DFT results

Q: What does r2SCAN give for iron-hafnium-boron glass (64 at.% Fe, 19 at.% Hf and 17 at.% B) (remark: a learned potential made the glass)?
A: The mass density (ρ) is 9.543 g/cc and the formation energy is -0.042 eV per atom.

Q: What does r2SCAN give for Al₂CS (space group No. 166)?
A: The calculated density is 2.56 g/cc, the energy above the lowest-energy combination of other phases is -31 meV per atom and the cohesion energy is 5.16 eV per atom.

Task: estimate the r2SCAN result for Zr₃TiN₅ (space group No. 8).
Answer: calculated density 5.79 g/cc, energy above the lowest-energy combination of other phases 52 meV per atom, cohesion energy 6.86 eV per atom and density of states at the Fermi level 0.22 per eV per atom

Task: estimate the r2SCAN result for Ta₃GaN (space group No. 221).
Answer: calculated density 13.89 g/cc, cohesion energy 6.62 eV per atom and density of states at the Fermi level 1.032 per eV per atom

Task: estimate the r2SCAN result for ZrCo₃B₂ (space group No. 191).
Answer: calculated density 7.902 g/cc, average nearest-neighbor distance 2.175 Å, cell parameter a 4.835 Å, cell parameter along the c axis 3.007 Å and mean Zr-site bond distance (CN = 20) 2.846 Å
When ZrCo3B2 (P6/mmm) is measured, a = 4.863, c = 3.043 Å (diffraction).

Q: What does r²SCAN+rVV10 give for amorphous ITZO (Zn:Sn:In = 58:26:16) (remark: a learned potential made the glass)?
A: The mass density (ρ) is 6.12 g/cc.

Task: estimate the r2SCAN result for cobalt-phosphorus glass (85 at.% Co and 15 at.% P) (remark: a learned potential made the glass).
Answer: mass density (ρ) 8.343 g/cc, average CN 12.23, average distance between bonded atoms 2.486 Å and formation energy -0.044 eV per atom

Q: What does r²SCAN+D4 give for CuTe (space group No. 164)?
A: The calculated density is 6.73 g/cc, the energy above the lowest-energy combination of other phases is 16 meV per atom and the density of states at the Fermi level is 0.53 per eV per atom.
In the lab, CuTe (vulcanite, Pmmn) shows a density of 7.1 g/cm³ (calculated from unit cell, X-ray).

Q: What does r2SCAN give for AcTaO4 (space group Cmc21)?
A: The calculated density is 9.17 g/cc, the energy above the lowest-energy combination of other phases is -85 meV per atom and the cohesion energy is 7.31 eV per atom.

Q: What does r2SCAN give for Zr6MnSe2 (space group P-62m)?
A: The calculated density is 7.11 g/cc.

Task: estimate the r2SCAN result for LiInS₂ (space group No. 33).
Answer: calculated density 3.37 g/cc, energy above the lowest-energy combination of other phases -63 meV per atom and cohesion energy 3.61 eV per atom
Experiment gives it a density of 3.54 g/cm³ (orthorhombic).

Task: estimate the r2SCAN result for KAuAl₂O₄ (space group No. 187) (SL with (m, n) = (1, 1)).
Answer: calculated density 6.704 g/cc, average nearest-neighbor distance 2.107 Å, cell parameter a 2.885 Å, cell parameter along the c axis 12.16 Å, K–neighbour distance averaged over the 12 closest atoms 2.747 Å and Au–neighbour distance averaged over the 12 closest atoms 2.794 Å

Q: What does r2SCAN give for Ca₄Ga₅As (space group No. 6)?
A: The calculated density is 4.26 g/cc, the energy above the lowest-energy combination of other phases is 23 meV per atom, the cohesion energy is 3.31 eV per atom and the density of states at the Fermi level is 0.13 per eV per atom.

Task: estimate the r2SCAN result for LiGaSe2 (space group I-42d).
Answer: calculated density 4.173 g/cc, average nearest-neighbor distance 2.447 Å, cell parameter a 5.872 Å, cell parameter along the c axis 10.83 Å and mean Ga-site bond distance (CN = 4) 2.414 Å
As measured, it has a = 5.863, c = 10.732 Å (single crystal, 296 K, single-crystal X-ray diffraction). As measured, LiGaSe2 (Pna21) has a density of 4.24 g/cm³ (single crystal, calculated from X-ray cell).

Q: What does r2SCAN give for Hf₁₀C₆As₅ (space group No. 187)?
A: The calculated density is 11.41 g/cc, the energy above the lowest-energy combination of other phases is 70 meV per atom, the cohesion energy is 6.89 eV per atom and the density of states at the Fermi level is 0.38 per eV per atom.

Q: What does r2SCAN give for Ca5MnPb3 (space group P63/mcm)?
A: The calculated density is 5.50 g/cc.

Task: estimate the r²SCAN+rVV10 result for amorphous arsenic-tellurium-selenium (45 at.% As, 29 at.% Te and 26 at.% Se) (remark: a learned potential made the glass).
Answer: mass density (ρ) 4.97 g/cc

Q: What does r²SCAN+rVV10 give for Cr₉Te (space group No. 164)?
A: The calculated density is 6.54 g/cc, the energy above the lowest-energy combination of other phases is 99 meV per atom, the cohesion energy is 3.60 eV per atom and the density of states at the Fermi level is 0.42 per eV per atom.

Task: estimate the r2SCAN result for Na₃PtIn (space group No. 187).
Answer: calculated density 4.97 g/cc, energy above the lowest-energy combination of other phases 73 meV per atom, cohesion energy 2.50 eV per atom and density of states at the Fermi level 0.35 per eV per atom

Task: estimate the r²SCAN+rVV10 result for amorphous Al-Mg-O (cation ratio Al:Mg = 68:32) (remark: a learned potential made the glass).
Answer: mass density (ρ) 3.06 g/cc

Q: What does r2SCAN give for AlTeS (space group No. 14)?
A: The calculated density is 4.427 g/cc, the average nearest-neighbor distance is 2.474 Å, the cell parameter a is 6.709 Å, the unit cell dimension b is 4.501 Å, the cell parameter along the c axis is 9.273 Å and the β angle of the conventional unit cell is 90.10 deg.

Task: estimate the PBEsol result for CePdAs (space group No. 194).
Answer: calculated density 8.662 g/cc, average nearest-neighbor distance 2.702 Å, cell parameter a 4.300 Å, cell parameter along the c axis 7.698 Å and mean As-site bond distance (CN = 3) 2.482 Å
In the lab, CePdAs (P63/mmc) shows a = 4.376, c = 7.812 Å.

Task: estimate the r²SCAN+rVV10 result for U₈TiSb₈Te₇ (space group No. 107).
Answer: calculated density 9.15 g/cc, energy above the lowest-energy combination of other phases 168 meV per atom, cohesion energy 4.59 eV per atom and density of states at the Fermi level 0.51 per eV per atom

Task: estimate the r2SCAN result for Ca₂Zn₃Ga₄Si (space group No. 115).
Answer: calculated density 5.20 g/cc

Q: What does r2SCAN give for Ru₂Cu₄Si (space group No. 139)?
A: The calculated density is 9.49 g/cc, the energy above the lowest-energy combination of other phases is 100 meV per atom, the cohesion energy is 4.78 eV per atom and the density of states at the Fermi level is 0.65 per eV per atom.

Q: What does r²SCAN+rVV10 give for GaBi₄Se₇ (space group No. 164)?
A: The calculated density is 7.309 g/cc, the average nearest-neighbor distance is 2.848 Å, the cell parameter a is 4.110 Å, the cell parameter along the c axis is 22.65 Å and the mean Ga-site bond distance (CN = 6) is 2.785 Å.

Q: What does r2SCAN give for cobalt-iron-yttrium-phosphorus glass (43 at.% Co, 23 at.% Fe, 23 at.% Y and 11 at.% P) (remark: a learned potential made the glass)?
A: The mass density (ρ) is 6.553 g/cc and the formation energy is -0.234 eV per atom.

Task: estimate the r2SCAN result for Hf₂Zr₂CN₂ (space group No. 3) (SL with (m, n) = (2, 2)).
Answer: calculated density 9.929 g/cc, average nearest-neighbor distance 2.239 Å, cell parameter a 5.643 Å, unit cell dimension b 6.480 Å, cell parameter along the c axis 5.644 Å and β angle of the conventional unit cell 110.1 deg

Q: What does r²SCAN+U give for CrZrSbO₆ (space group No. 102)?
A: The calculated density is 5.78 g/cc and the energy above the lowest-energy combination of other phases is 43 meV per atom.

Q: What does r²SCAN+rVV10 give for BiAuSe₂ (space group No. 166)?
A: The calculated density is 7.40 g/cc.

Q: What does B3LYP give for Ca₂₇RuC₂₆Se₉ (space group No. 156)?
A: The calculated density is 2.95 g/cc.

Task: estimate the HSE06+D3 result for Tl₂MnTe₂ (space group No. 166).
Answer: calculated density 8.12 g/cc and energy above the lowest-energy combination of other phases 56 meV per atom